Simulation summary

NaLiSnO3 (space group C2)
functional: PBEsol
static permittivity: 8.3

SnGe2Se6 (space group C2/c)
functional: r²SCAN
static permittivity: 10.2

Ba2HfS4 (space group I4/mmm)
functional: r2SCAN and r2SCAN+rVV10
static permittivity: 28.5

Ba4In2AlGaO10 (space group Imm2)
functional: PBEsol
static permittivity: 17.9

Ag3TaTe4 (space group P-43m)
functional: r2SCAN and r2SCAN+rVV10
static permittivity: 7.2

ScSnNbO6 (space group P4_2nm)
functional: r²SCAN
static permittivity: 27.1

Au3NbTe2Se2 (space group Cmm2)
functional: r2SCAN and r2SCAN+rVV10
static permittivity: 9.8

YAlSe3 (space group Pm)
functional: r2SCAN and r2SCAN+rVV10
static permittivity: 11.4

SrCa2P2 (space group P-3m1)
functional: r2SCAN and r2SCAN+rVV10
static permittivity: 12.9

ZnBeO2 (space group I-42d)
functional: r²SCAN
static permittivity: 8.4

Sr3Sb2Te2S4 (space group R-3m)
functional: r2SCAN and r2SCAN+rVV10
static permittivity: 46.0

RbLi2F3 (space group I4/mmm)
functional: r2SCAN+D3(BJ)
static permittivity: 7.1

Zn4P6N12Se (space group I-43m)
functional: r²SCAN
static permittivity: 8.2

Hf2ON2 (space group P1)
functional: r²SCAN
static permittivity: 24.3

rutile zinc fluoride
functional: PBEsol
static permittivity: 8.1

MgY2F8 (space group C2/m), +3% uniaxial strain along [010], other dimensions held
functional: PBEsol
static permittivity: 10.0

MgSbF6 (space group R-3)
functional: r2SCAN and HSE06
static permittivity: 6.2

AgZn3GaS5 (space group P1)
functional: r²SCAN
static permittivity: 8.7

powellite (calcium molybdate)
functional: r²SCAN
static permittivity: 10.9
measured: static permittivity = 10.8 (ceramic, microwave frequency)

magnesium hafnate (MgHfO3) (space group R3c)
functional: r²SCAN
static permittivity: 16.2

chalcopyrite magnesium silicon phosphide, +2% uniaxial strain along [110], other dimensions held
functional: r²SCAN
static permittivity: 10.3

Sr2CoSi2O7 (space group P-421m)
functional: r2SCAN+U, with HSE06's ε∞
static permittivity: 8.3
measured: static permittivity = 8.9 (polycrystal, microwave measurement)

Fe4B6O13 (space group Cm)
functional: r2SCAN+U, with HSE06's ε∞
static permittivity: 7.7

rock-salt SrO (space group Fm-3m)
functional: AM05
static permittivity: 20.5
measured: static permittivity = 13.3 (cubic)

M-yttrium tantalate
functional: PBEsol
static permittivity: 19.3

Cs2Hg3Ge2S8 (space group P-1)
functional: r2SCAN and r2SCAN+rVV10
static permittivity: 11.0

9R perovskite barium metasilicate
functional: r²SCAN
static permittivity: 23.8
measured: BaSiO3 (P212121): static permittivity = 11.1 (polycrystal, 92.4% dense, Hakki-Coleman resonator)

Li4Ba3As4 (space group Immm)
functional: r²SCAN
static permittivity: 19.3

YInSe3 (space group R3m)
functional: r2SCAN and r2SCAN+rVV10
static permittivity: 11.3

yttrium iodide (YI3) (space group R-3)
functional: r2SCAN and r2SCAN+rVV10
static permittivity: 6.8

Cu2ZnSiTe2S2 (space group Fmm2)
functional: r²SCAN
static permittivity: 11.8

VB2O4 (space group C2/c)
functional: r2SCAN+U and HSE06
static permittivity: 6.8